Calculated properties

tetragonal BaMn2Sb2 (space group I4/mmm, #139) by r²SCAN+rVV10 -> largest spin moment within a sphere 4.12 μB; vs experimental value: ordered moment = 3.83 μB (tetragonal ThCr2Si2-type, single crystal, for Mn, 6 K, single-crystal neutron diffraction)
orthorhombic Co2Se2ICl (space group Pmm2, #25) by r²SCAN+rVV10 -> formation energy -0.41 eV/atom
orthorhombic Fe2CoAl2Ga2 (space group Fmmm, #69), 1/1 SL by OFR2 (remark: doubtful: it includes the strain energy of another functional's geometry) -> formation energy -0.25 eV/atom
cubic NbCo2Zn (space group Fm-3m, #225) by r²SCAN -> log moment slope with log volume 1.70, hydrostatic bulk modulus 178 GPa
tetragonal TiNbSi2As2 (space group P4mm, #99) by WC -> density of states within about 0.2 eV of the Fermi level 0.311 states/eV per atom
Hf(0001)/NiTe2(0001) by r²SCAN+rVV10 -> work of separation 2.52 J/m², shortest distance across 2.78 Å, contact potential -0.0863 eV
tetragonal La2Pt4AlGe3 (space group P-4m2, #115) by HISS -> density of states within about 0.4 eV of the Fermi level 0.404 states/eV per atom
KAlSi3O8 (space group P-1) by r²SCAN -> field gradient Vzz (K) 1.48 ×10²¹ V/m², field gradient's asymmetry (K) 0.76, quadrupole coupling size (K) 2.16 MHz, highest NQR line (K) 1.18 MHz, field gradient Vzz (Al) -0.78 ×10²¹ V/m², field gradient's asymmetry (Al) 0.33